Calculated properties

Hf3Zr3O10Se2 in Pc, (100) surface; r2SCAN meta-GGA; surface energy: 0.04 J/m2
monoclinic ZnNiAu2O6 in C2/c; r²SCAN+U; spin polarisation at Fermi level: 99 %
monoclinic KBC9N3F5 in P21/c; r2SCAN meta-GGA; mean Bader basin volume (K): 21.0 Å³; mean Bader basin volume (B): 2.1 Å³; mean Bader basin volume (C): 9.8 Å³; mean Bader basin volume (N): 23.7 Å³; mean Bader basin volume (F): 15.8 Å³
amorphous silicon-boron-nitrogen-hydrogen (13 at.% Si, 62 at.% B, 14 at.% N and 11 at.% H, density 2.615 g/cm³); r²SCAN with HSE06's shift (remark: a learned potential made the glass; this method failed a lab check: refractive index); refractive index at 633 nm: 3.412
tetragonal Cd2TeSe in P-4m2, holes in the valence band; r²SCAN with spin–orbit coupling (remark: The undoped crystal's own electrons and holes change the coefficient by 10 μV/K or more up to 10¹⁸ per cm³ at 900 K, and the second set's often at heavier doping and lower temperature too. Those values hang on the gap, and on giving electrons and holes the same relaxation time. r2SCAN usually makes a gap too narrow. HSE06 gives these bands a gap of 1.11 eV); highest power factor over relaxation time (with a coefficient of at least 100 microvolt per K, 300 K): 5.8 ×10¹⁰ W/(m K² s)
monoclinic Ba5Cd2As4O2 in C2/m; r²SCAN+rVV10 shifted to the HSE06 gap; refractive index at long wavelengths: 2.94; electronic permittivity: 8.66; refractive index at 589 nm: 3.57; birefringence at long wavelengths: 0.196; birefringence at 589 nm: 0.382; onset of direct absorption at 1 per μm: 0.85 eV
monoclinic Pb2Ge(SeO3)4 in P21/c; r2SCAN meta-GGA; energy above hull: 0.0 meV/atom; cohesive energy: 3.95 eV/atom; density: 5.92 g/cm³; formation energy with spin-orbit coupling: -1.089 eV/atom; vs experiment: Pb2Ge(SeO3)4 (monoclinic): density 6.036 g/cm³ (single crystal, calculated from X-ray cell)
BAs(111)A/BeS(111)B heterojunction, fit 2; HSE06 hybrid DFT (remark: not checked against measurements); valence offset (film less substrate): 2.92 eV; conduction offset (film less substrate): 0.60 eV
YAlO3 in R-3c; DFT (PBEsol); volume: 10.0 Å³/atom; vs experiment: YAlO3 (P63/mmc): volume 12.34 Å³/atom (diffraction)
orthorhombic BaCu2Se2 in Fddd; r²SCAN shifted to the HSE06 gap; theoretical onset above band gap: 0.13 eV; onset of direct absorption at 10 per μm: 2.33 eV; direct absorption at 589 nm: 5.3 per μm; efficiency of an ideal solar cell 0.5 μm thick by direct absorption: 26.0 %
SrCa7Mn6Ti2O24 in Amm2; r²SCAN+U; mean electron effective mass: 0.56 m_e
orthorhombic Sc2Te3 in Fddd, I dopant on a Te site, Wyck. 32h, x/a = 0.12, y/b = 0.37, z/c = 0.54; r²SCAN+rVV10 with HSE06 band edges; transition level above valence band (+1/0): 0.59 eV; transition level below conduction band (+1/0): 0.01 eV
orthorhombic Sc3Ni6P5 in Pmmn; r2SCAN meta-GGA; electrons per atom (filled shells, Sc 3d): 2.0; band centre from the Fermi level (filled shells, Sc 3d): -2.72 eV; electrons per atom (filled shells, Ni 3d): 8.9; band centre from the Fermi level (filled shells, Ni 3d): -2.53 eV; electrons per atom (filled shells, P 3p): 3.9; band centre from the Fermi level (filled shells, P 3p): -4.83 eV
arcanite (K2SO4), mobile electrons; r²SCAN with spin–orbit coupling; Seebeck coefficient at 600 K (doping 1e+18 per cm³): -498 μV/K; Seebeck coefficient at 600 K (doping 1e+19 per cm³): -303 μV/K; Seebeck coefficient at 600 K (doping 1e+20 per cm³): -127 μV/K
orthorhombic SrCuScSeS2 in Cmcm; r2SCAN meta-GGA (remark: elastically unstable); elastic constant (C11): 144 GPa; elastic constant (C12): 40.6 GPa; elastic constant (C13): 24.3 GPa; elastic constant (C22): 93.9 GPa; elastic constant (C23): 25.3 GPa; elastic constant (C33): 112 GPa
tetragonal Ti5Fe3Rh5Sn5 in I-4m2; DFT-LDA; formation energy: -0.54 eV/atom
orthorhombic Rb3PbCl5 in Pnma; r²SCAN+rVV10; distance to the next valence band: 0.00 eV
CsCl-type LuPd in Pm-3m; BLYP; formation energy: -0.98 eV/atom
tetragonal K4GaBr5 in I4, biaxially strained by +3% in the (001) plane, cell otherwise fixed; r2SCAN meta-GGA; lowest optical phonon at the zone centre (negative if imaginary): 21.66 cm⁻¹; mean electronic relative permittivity: 2.757; long-wavelength refractive index (mean over directions): 1.661; birefringence (extraordinary less ordinary index): 0.018
rhombohedral Ga4Al3P7 in R3m, keeping the Ga4Al3As7 lattice; r2SCAN meta-GGA; mean distance to the nearest neighbour: 2.454 Å; mean distance from the P site to its 4 nearest neighbours: 2.456 Å
tetragonal Ta4N5 in I4/m, neutral vacancy on the N sublattice, Wyckoff site 8h, x = 0.19, y = 0.59, z = 0, nitrogen-rich growth; r2SCAN meta-GGA; formation energy: 2.66 eV
rhombohedral Sc3In3HfSe8 in R-3m; r²SCAN+rVV10 (remark: may be too low, without LO-TO splitting); highest phonon frequency: 291 cm-1
VInF3 in Pm-3m; rMS-RPBEl; formation energy: -2.08 eV/atom
trigonal In5GaP6 in P3m1; r2SCAN meta-GGA; volume: 24.8 Å³/atom